Simulation summary

- ordered Ba₀.₈Sr₀.₂Te (space group I4/mmm, #139): r2SCAN+rVV10 hole mass (in the ab plane) 0.66 m_e, hole mass (along c) 0.72 m_e
- A-type Eu₂O₃: r2SCAN bulk modulus 132 GPa; vs measured: Eu2O3 (cubic C-type, Ia-3): bulk modulus 145 GPa (powder, angle-dispersive XRD)